Simulation summary

DFT (r2SCAN) predicts that the Zr3Cu4Si2/gallium antimonide (100) interface has an energy per unit interface area of 0.64 J/m².

hybrid DFT (HSE06) gives Pd5InSb (P4/mmm) a computed bandgap energy of 0.0 eV.

DFT (r2SCAN) gives Mg3Ta2O8 (Cmce) (at 600 kelvin) a lattice component of thermal conductivity (κl) of 4.2 W/(m·K), an isotopically pure κph of 4.2 W/(m·K), a lattice thermal conductivity at a grain size of 100 nm of 3.1 W/(m·K), a lattice component of thermal diffusivity of 1.3 mm²/s, a CV/V of 3.16 MJ/(m³ K) and a heat-capacity-weighted relative anharmonic linewidth (% of phonon frequency) of 4.3.

r²SCAN+D3(BJ) gives a nanosheet of Sb2SSe2 (R3m) (2L) a cleavage energy of 0.3 J/m².

hybrid DFT (HSE06) gives FeSi (Pm-3m) (+2% biaxial strain in the (110) plane) a min. optical phonon freq. at Γ (imag. as negative) of 260.7 cm-1.

DFT (r2SCAN) predicts that TlPu2O2 (I4/mmm) has a maximum integrated spin magnetization within an atomic sphere of 4.27 Bohr magnetons.

Boltzmann equation in PET-MAD, on a structure that the potential relaxed and DFT didn't gives half-Heusler ZrNiSn (temperature: 300) a relative coherence contribution to the lattice thermal conductivity at room temperature (BTE, machine-learned potential) of 0.85 %, a four-phonon scattering fraction for heat-carrying phonons at room temperature (BTE, MLIP) of 3.8 %, a mean free path above which phonons carry half of the heat at room temperature (Boltzmann transport, machine-learned potential) of 35.6 nm, a phonon thermal conductivity along a at room temperature from the BTE with MLIP force constants of 14.30 W/(m·K), a BTE-calculated LTC along the b axis at room temperature using a machine-learning force field (MLFF) of 14.30 W/(m·K) and a κL along c at room temperature (MLIP-BTE) of 14.30 W/(m·K). Experimentally, it has a thermal conductivity of 18 W/(m K) (single crystal, 295 K, total conductivity) and a thermal conductivity of 8.8 W/(m K) (300 K).

vdW-DF-cx gives the (110) surface of YScAgCu (P4mm) (9.5 Å film) a vacuum work function of 2.8 eV.

r²SCAN with HSE06 band edges predicts that a La dopant on a Sr site in Sr2SnO4 (Cmce) (growth conditions most conducive to defect formation) has a formation energy with the Fermi level at midgap of -0.69 eV.

r²SCAN with spin–orbit coupling predicts that C20H12Ag2O4 (C2/c) has a magnitude of the valence-band spin splitting of 0.00 meV, a spin-splitting coefficient αVB of 0.00 eV Å, an energy separation of the spin-split conduction bands of 0.00 meV and a k-linear conduction-band spin-splitting coefficient of 0.00 eV Å.

DFT (r2SCAN) predicts that Ni3CuSi6 (R-3m) has an orbital-resolved DOS at EF for Ni 3d (eV⁻¹ per Ni atom) of 0.12, an orbital-resolved DOS at EF for Cu 3d (eV⁻¹ per Cu atom) of 0.092 and an orbital-resolved DOS at EF for Si 3p (eV⁻¹ per Si atom) of 0.14.

PBE0 predicts that ErVO4 (I41/amd) (remark: 4f levels left out) has a computed Eg^dir of 5.35 eV.

DFT (r2SCAN) predicts that CoRu4Ir4 (I4/mmm) has an ε2^inter(0.5 eV) of 207, an ε2^inter(0.75 eV) of 114, an ε2^inter(1 eV) of 89, an ε2^inter(1.25 eV) of 69, an ε2^inter(1.5 eV) of 58 and an ε2^inter(2 eV) of 43.

DFT (r2SCAN) predicts that hafnium oxide covered by largely disordered Lu3Ru (remark: a learned potential made the glass; this method failed its lab check) has a WF_eff of 3.301 eV.

DFT (r2SCAN) predicts that Co3Ir2 (C2/m) has a zero-point energy of 29.8 meV/atom and a constant-volume specific heat (Cv, 298 K) of 0.211 J g⁻¹ K⁻¹.

DFT (r2SCAN) gives SrLaON (R3m) a me* (∥ ab) of 0.67 m₀ and a me*[001] of 0.55 m₀.

PET-MAD-S 1.6 (machine-learned potential) gives stannite Cu2CdSnS4 a min. optical phonon freq. at Γ (imag. as negative) of 62.33 cm-1.

hybrid DFT (HSE06) predicts that GaP on Si(001) with S incorporated on Si sites at the interface (2D concentration of 1.69×10¹⁴ atoms per cm²) has an E_seg (from bulk Si) of -0.34 eV.

r²SCAN+U predicts that Li4Ni3Mn3Te2O16 (Cm) has a heat of formation of -1.7 eV per atom.

DFT (r2SCAN) gives Co4N (Pm-3m) a total magnetic moment per atom of 1.4 μB per atom.

DFT (r2SCAN) predicts that Ni3Sn (Fm-3m) has a bare Drude plasma energy of 5.98 eV, a first (lowest) plasmon energy of 14.15 eV, a plasmonic figure of merit −ε′/ε″ at 633 nm of 0.31, a solar absorptivity of the opaque material of 40 %, a VLT (10 nm film) of 38 % and an average interband ε₂ between 800 and 2500 nm of 19.

hybrid DFT (HSE06) gives a silver aluminum telluride (110) [I-42d]/aluminum antimonide (110) [F-43m] stack (remark: not checked against measurements) a valence band step from AlSb to AgAlTe2 of -0.51 eV and a conduction band step from AlSb to AgAlTe2 of -0.11 eV.

DFT (r2SCAN) gives Ti2FeRh (P4/mmm) an avg. Bader charge (Ti) of 1.33 e, an avg. Bader charge (Fe) of -1.19 e and an avg. Bader charge (Rh) of -1.47 e.

DFT (r2SCAN) gives LiRuF6 (R-3) a principal component of the electric field gradient at the lithium site of -0.016 ×10²¹ V/m², an EFG asymmetry parameter η at the Li site of 0.00, a Li quadrupolar coupling magnitude of 0.016 MHz, a Li NQR frequency ν_NQR (highest line) of 0.008 MHz, a principal component of the electric field gradient at the ruthenium site of -0.40 ×10²¹ V/m² and an EFG asymmetry parameter η at the Ru site of 0.11.